First-principles data

Compound  Symmetry  experimental value  Theory  Remark  Result
zinc indium selenide Zn₃In₂Se₆  R3  -  r²SCAN  -  lattice thermal conductivity along the a axis at 300 K from the Boltzmann transport equation with r2SCAN 4.18 W/(m·K); κL along b at 300 K (r2SCAN, phonon BTE) 4.18 W/(m·K); c-axis lattice thermal conductivity at 300 K from the Boltzmann transport equation with r2SCAN 4.37 W/(m·K); r2SCAN BTE mean free path Λ50 at 50% thermal conductivity accumulation at 300 K 104.2 nm; isotropic average of the lattice thermal conductivity tensor at 300 K without isotopic disorder (phonon Boltzmann equation, r2SCAN meta-GGA) 4.29 W/(m·K); Γ_4ph/Γ_total of heat-carrying phonons at 300 K (r2SCAN, BTE) 9.1 %
indium sulfide InS  P6₃/mmc  -  r2SCAN+rVV10  -  lattice thermal conductivity along the a axis at 300 K from the Boltzmann transport equation with r2SCAN 15.75 W/(m·K); κL along b at 300 K (r2SCAN, phonon BTE) 15.75 W/(m·K); c-axis lattice thermal conductivity at 300 K from the Boltzmann transport equation with r2SCAN 2.20 W/(m·K); r2SCAN BTE mean free path Λ50 at 50% thermal conductivity accumulation at 300 K 82.9 nm; isotropic average of the lattice thermal conductivity tensor at 300 K without isotopic disorder (phonon Boltzmann equation, r2SCAN meta-GGA) 11.32 W/(m·K); Γ_4ph/Γ_total of heat-carrying phonons at 300 K (r2SCAN, BTE) 15.0 %
IrAsS  Pca2₁  -  r²SCAN  -  lattice thermal conductivity along the a axis at 300 K from the Boltzmann transport equation with r2SCAN 34.72 W/(m·K); κL along b at 300 K (r2SCAN, phonon BTE) 32.18 W/(m·K); c-axis lattice thermal conductivity at 300 K from the Boltzmann transport equation with r2SCAN 36.45 W/(m·K); r2SCAN BTE mean free path Λ50 at 50% thermal conductivity accumulation at 300 K 193.8 nm; isotropic average of the lattice thermal conductivity tensor at 300 K without isotopic disorder (phonon Boltzmann equation, r2SCAN meta-GGA) 34.80 W/(m·K); Γ_4ph/Γ_total of heat-carrying phonons at 300 K (r2SCAN, BTE) 2.1 %
marcasite-type FeSe₂  -  thermal conductivity 7.96 W/(m K) (polycrystal, 99.7% dense, 300 K, less the electrons' part, laser flash)  r²SCAN  -  lattice thermal conductivity along the a axis at 300 K from the Boltzmann transport equation with r2SCAN 27.83 W/(m·K); κL along b at 300 K (r2SCAN, phonon BTE) 25.30 W/(m·K); c-axis lattice thermal conductivity at 300 K from the Boltzmann transport equation with r2SCAN 29.49 W/(m·K); r2SCAN BTE mean free path Λ50 at 50% thermal conductivity accumulation at 300 K 48.5 nm; isotropic average of the lattice thermal conductivity tensor at 300 K without isotopic disorder (phonon Boltzmann equation, r2SCAN meta-GGA) 33.41 W/(m·K); Γ_4ph/Γ_total of heat-carrying phonons at 300 K (r2SCAN, BTE) 4.6 %
calcium aluminum oxide Ca₆Al₂O  C2/m  -  r²SCAN  without scattering by electrons or spins; metallic, and in good metals electrons carry most of the heat; the lattice part leaves out scattering by electrons, so may be too high  lattice thermal conductivity along the a axis at 300 K from the Boltzmann transport equation with r2SCAN 1.92 W/(m·K); κL along b at 300 K (r2SCAN, phonon BTE) 1.52 W/(m·K); c-axis lattice thermal conductivity at 300 K from the Boltzmann transport equation with r2SCAN 1.56 W/(m·K); isotropic average of the lattice thermal conductivity tensor at 300 K without isotopic disorder (phonon Boltzmann equation, r2SCAN meta-GGA) 1.74 W/(m·K); LTC in the direction of easiest heat flow at 300 K from the phonon Boltzmann equation at the r2SCAN level 2.10 W/(m·K)
Mg₂Ga₂Se₄S  P3̄m1  -  r2SCAN+rVV10  -  lattice thermal conductivity along the a axis at 300 K from the Boltzmann transport equation with r2SCAN 6.40 W/(m·K); κL along b at 300 K (r2SCAN, phonon BTE) 6.40 W/(m·K); c-axis lattice thermal conductivity at 300 K from the Boltzmann transport equation with r2SCAN 0.99 W/(m·K); r2SCAN BTE mean free path Λ50 at 50% thermal conductivity accumulation at 300 K 31.1 nm; isotropic average of the lattice thermal conductivity tensor at 300 K without isotopic disorder (phonon Boltzmann equation, r2SCAN meta-GGA) 4.69 W/(m·K); Γ_4ph/Γ_total of heat-carrying phonons at 300 K (r2SCAN, BTE) 8.2 %
titanium tin oxide Ti₂SnO₆  P3̄1m  -  r²SCAN  -  lattice thermal conductivity along the a axis at 300 K from the Boltzmann transport equation with r2SCAN 8.29 W/(m·K); κL along b at 300 K (r2SCAN, phonon BTE) 8.29 W/(m·K); c-axis lattice thermal conductivity at 300 K from the Boltzmann transport equation with r2SCAN 7.93 W/(m·K); r2SCAN BTE mean free path Λ50 at 50% thermal conductivity accumulation at 300 K 74.2 nm; isotropic average of the lattice thermal conductivity tensor at 300 K without isotopic disorder (phonon Boltzmann equation, r2SCAN meta-GGA) 8.23 W/(m·K); Γ_4ph/Γ_total of heat-carrying phonons at 300 K (r2SCAN, BTE) 12.0 %
copper niobium oxide CuNbO₃  C2/m  -  r²SCAN  -  lattice thermal conductivity along the a axis at 300 K from the Boltzmann transport equation with r2SCAN 1.86 W/(m·K); κL along b at 300 K (r2SCAN, phonon BTE) 1.37 W/(m·K); c-axis lattice thermal conductivity at 300 K from the Boltzmann transport equation with r2SCAN 1.78 W/(m·K); r2SCAN BTE mean free path Λ50 at 50% thermal conductivity accumulation at 300 K 11.9 nm; isotropic average of the lattice thermal conductivity tensor at 300 K without isotopic disorder (phonon Boltzmann equation, r2SCAN meta-GGA) 1.67 W/(m·K); Γ_4ph/Γ_total of heat-carrying phonons at 300 K (r2SCAN, BTE) 22.9 %
aluminum tungsten oxide Al₂WO₆  P3̄1m  -  r²SCAN  -  lattice thermal conductivity along the a axis at 300 K from the Boltzmann transport equation with r2SCAN 21.39 W/(m·K); κL along b at 300 K (r2SCAN, phonon BTE) 21.39 W/(m·K); c-axis lattice thermal conductivity at 300 K from the Boltzmann transport equation with r2SCAN 25.80 W/(m·K); r2SCAN BTE mean free path Λ50 at 50% thermal conductivity accumulation at 300 K 66.4 nm; isotropic average of the lattice thermal conductivity tensor at 300 K without isotopic disorder (phonon Boltzmann equation, r2SCAN meta-GGA) 23.10 W/(m·K); Γ_4ph/Γ_total of heat-carrying phonons at 300 K (r2SCAN, BTE) 2.2 %